Simulation summary

| formula | symmetry | system | method | remark | result | experiment |
|---|---|---|---|---|---|---|
| SrYMgFeO6 | Pc | - | r2SCAN+U | - | E_f -2.67 eV/atom | - |
| Sr2GeO4 | P21/m, #11 | - | r2SCAN | without LO-TO splitting | highest-frequency Γ mode without LO–TO splitting 748 cm-1 | - |
| NbCuZn | P21/m | - | r2SCAN | - | absorptive part of the interband relative permittivity at 3 eV 16; absorptive part of the interband relative permittivity at 5 eV 8.8 | - |
| Sc3PtO | Pm-3m, #221 | - | PBEsol | - | frequency of the lowest Γ-point optical mode (negative values denote imaginary frequencies) 92.06 cm-1 | - |
| Na2HOCl | P21/m | - | LDA | - | electron effective mass m* 0.40 mₑ | - |
| ZnRh2SnO6 | P-3m1 | - | r2SCAN+rVV10 | - | ρ_calc 7.22 g/cm3; decomposition energy ΔEd (compound minus competing phases) 250 meV/atom; atomization energy per atom 4.55 eV/atom | - |
| CaAs2O6 | P-31m | O vacancy | r2SCAN with HSE06 band edges | further charges may be stable | photoluminescence linewidth at 300 K for recombination of a valence-band hole with the defect in charge state 0 0.76 eV | - |
| NbFe2Pd8 | C2/m, #12 | - | PET-OMat-S (machine-learned potential) | - | shear modulus (VRH average) 59.88 GPa; E_VRH 159.8 GPa; Poisson's ratio (Hill) 0.334; polycrystalline longitudinal sound velocity 4.756 km/s; S-wave velocity of the polycrystalline material 2.375 km/s; Debye characteristic temperature from elastic data 321.6 K | - |
| Al4SiC4 | P63mc, #186 | (0001) biaxial strain, ε = +1.5% | HSE06 | - | frequency of the lowest Γ-point optical mode (negative values denote imaginary frequencies) 84.84 cm-1 | - |
| A15 V3Au | - | - | PBEsol | - | Poisson's ratio (Hill) 0.340; polycrystalline longitudinal sound velocity 5.467 km/s; S-wave velocity of the polycrystalline material 2.692 km/s; Debye characteristic temperature from elastic data 374.3 K | - |
| chalcopyrite AgAlSe2 | I-42d | +1% uniaxial strain along [001] | PBEsol | - | mean atomic volume 24.1 A^3/atom | unstrained AgAlSe2 (I-42d): volume = 23.83 Å³/atom (diffraction) |
| Na2AgCuCl4 | Pmn21, #31 | - | r2SCAN+rVV10 | - | average net Bader charge per Na atom 0.89 e; average net Bader charge per Ag atom 0.57 e; average net Bader charge per Cu atom 0.61 e; average net Bader charge per Cl atom -0.74 e | - |